DFT results

1. Nb₂SrKO₆ in P4/mmm: r2SCAN bulk modulus 194 GPa
2. IrFeMnTa in F-43m: r2SCAN net magnetic moment 1.25 μB/atom
3. calcium triphosphide in C2/m: r2SCAN electron mass (at 7° from a) 0.19 m_e, electron mass (along b) 0.48 m_e, electron mass (at 7° from the normal to the ab plane) 1.1 m_e
4. long-period superstructure ε-SnCu₃: SCAN lattice constant a 5.496 Å, lattice constant b 47.731 Å, lattice constant c 4.236 Å; vs lab value: a = 5.521, b = 47.781, c = 4.334 Å (293 K, diffraction, on the paper's own axes)
5. Pt₅RhNi₂ in Pbam: r2SCAN sizes of spin moments (with spin-orbit coupling, Ni) 0.96 μB, sizes of spin moments (with spin-orbit coupling, Rh) 0.53 μB, sizes of spin moments (with spin-orbit coupling, Pt) 0.19 μB, net spin moment (with spin-orbit coupling) 3.22 μB per formula unit
6. Ga₃As₂Sb in P-3m1, at the lattice parameters of In₃As₂Sb: r2SCAN density of states within about 0.2 eV of the Fermi level 0.494 states/eV per atom
7. ScGe₂BiTe₅ in P3m1: r2SCAN+rVV10 formation energy -0.47 eV/atom
8. Ca2Pt7AlAs3 in I-4m2: r2SCAN unscreened plasma energy of free electrons 2.33 eV, least unscreened plasma energy over polarisations 1.51 eV, lowest plasmon 15.18 eV, plasmonic quality −ε1/ε2 at 633 nm 0.10, sunlight absorbed by an opaque piece 44 %, daylight through a 10 nm film 23 %
9. ZnHg₂CdS₄ in P3m1: PBEsol elastic constant C44 16.14 GPa, Poisson's ratio (Hill average) 0.366, longitudinal speed of sound in a polycrystal 3.763 km/s, transverse speed of sound in a polycrystal 1.729 km/s, elastic Debye temperature 201.9 K
10. Mo3Si on Si(110), with segregated As: r2SCAN with HSE06 band edges (remark: this method failed its lab check) electron barrier 0.37 eV, hole barrier 0.75 eV
11. zirconium selenite in P2₁/c: r2SCAN mean phonon frequency (Zr) 219 cm-1, mean phonon frequency (Se) 258 cm-1, mean phonon frequency (O) 419 cm-1
12. YLaTe₃ in Cmcm, absolute temperature 300 K: r2SCAN+rVV10 lattice thermal conductivity 1.4 W/(m K), isotopically pure lattice thermal conductivity 1.4 W/(m K), lattice thermal conductivity in 100 nm grains 1.1 W/(m K), lattice thermal diffusivity 1.2 mm²/s, isochoric heat capacity 1.20 MJ/(m³ K), heat capacity weighted anharmonic linewidth percent of frequency 2.1
13. Sr2SbSnBi in P21/m: PET-MAD-S 1.6 (machine-learned potential) bulk modulus 28 GPa
14. Al₂Ba₃As₄ in Pnma: r2SCAN+rVV10 mean phonon frequency (Ba) 81 cm-1, mean phonon frequency (Al) 275 cm-1, mean phonon frequency (As) 141 cm-1
15. Au₂Cs₆OCl₂ in C2/m: r2SCAN+rVV10 field gradient Vzz (O) -0.53 ×10²¹ V/m², field gradient's asymmetry (O) 0.29, quadrupole coupling size (O) 0.327 MHz, highest NQR line (O) 0.096 MHz, field gradient Vzz (Cl) 0.35 ×10²¹ V/m², field gradient's asymmetry (Cl) 0.74
16. (01-11) erbium oxyselenide surface in P-3m1, O termination above Er: r2SCAN surface energy 0.74 J/m2
17. amorphous Zr76Si24 oxynitride with 32% N: r2SCAN+rVV10 (remark: a learned potential made the glass) density 4.993 g/cm³, Young's modulus 139.701 GPa, mean coordination of the cations 5.719, mean bond length 2.080 Å, formation energy -2.816 eV/atom
18. NbZr₃O in Pm-3m: r2SCAN mean Bader basin volume (Zr) 17.4 Å³, mean Bader basin volume (Nb) 28.2 Å³, mean Bader basin volume (O) 10.1 Å³
19. zinc manganite in I4₁/a: r2SCAN+U gap slope with pressure 1.9 meV/GPa, calculated gap slope with log volume -0.32 eV, calculated least direct gap slope with log volume -0.20 eV, log moment slope with log volume 0.22, hydrostatic bulk modulus 173 GPa; vs lab value: ZnMn2O4 (I41/amd): bulk modulus 197 GPa
20. Heusler MnCo₂Si in Fm-3m: AM05 formation energy -0.49 eV/atom; vs lab value: formation enthalpy -169 kJ/mol (at 298 K, by direct synthesis calorimetry)
21. Ga₇InN₈ in Cm, Mg atom occupying a Ga lattice site, Wyckoff site 2a, x = 0.09, y = 0, z = 0.67: r2SCAN with HSE06 band edges (remark: further charges may be stable) transition level above valence band (0/-1) 0.20 eV, transition level below conduction band (0/-1) 2.50 eV
22. InMgSrK in F-43m: PET-OMat-S (machine-learned potential) lowest optical phonon at the zone centre (negative if imaginary) 50.91 cm⁻¹
23. TlSb₄F₁₃ in I-4: r2SCAN bulk over shear modulus 2.38, longitudinal sound speed 2.57 km/s, transverse sound speed 1.34 km/s, mean sound speed 1.49 km/s, Debye temperature 174 K, minimum lattice thermal conductivity 0.45 W/(m K)
24. Cu₂Pd₅Y₃ in P4/mbm: r2SCAN electrons per atom (filled shells, Y 4d) 1.9, band centre from the Fermi level (filled shells, Y 4d) -2.59 eV, electrons per atom (filled shells, Pd 4d) 9.3, band centre from the Fermi level (filled shells, Pd 4d) -3.20 eV, electrons per atom (filled shells, Cu 3d) 9.7, band centre from the Fermi level (filled shells, Cu 3d) -3.04 eV
25. LiKN₂H₄S₂O₆ in P2₁: r2SCAN formation energy -1.24 eV/atom
26. (101) chalcopyrite copper indium sulfide surface, Cu termination above S and, on the other side, S termination above In: r2SCAN mean surface energy 0.53 J/m², mean tensile surface stress averaged over directions -0.1 N/m
27. PdBaF₄ in Fddd: r2SCAN hole mass (along c) 7.6 m_e, hole mass (along a) 18 m_e, hole mass (along b) 29 m_e
28. mercurous iodide in Cmme: rVV10 (remark: without LO-TO splitting) highest zone-center phonon frequency 116 cm-1; vs lab value: HgI (I4/mmm): highest zone-centre phonon 194 cm⁻¹ (Raman and infrared spectroscopy)
29. Zn₂Si₂As₃P in C2, O atom occupying an As lattice site, 2a (0, 0.27, 0), allowed μi giving the lowest defect ΔHf: r2SCAN with HSE06 band edges formation energy with Fermi level in mid gap 2.27 eV
30. orthorhombic yttrium tungstate: HSE06 calculated least direct gap 6.27 eV, calculated band gap with spin-orbit coupling 6.21 eV, density 4.24 g/cm³, energy above competing phases -62 meV/atom; vs lab value: density 4.4 g/cm³
31. Mg3RhGa in Cmcm: r2SCAN plasma frequency 4.22 eV, rms Fermi velocity 6.90 ×10⁵ m/s, resistivity times mean free path 20.2 ×10⁻¹⁶ Ω m², lowest plasma frequency 3.00 eV, highest plasma frequency 5.17 eV, resistivity times mean free path along best axis 14.8 ×10⁻¹⁶ Ω m²
32. Li₃P(0001) covered by Hf(0001): r2SCAN+rVV10 shortest distance across 2.67 Å, interface dipole 2.83 eV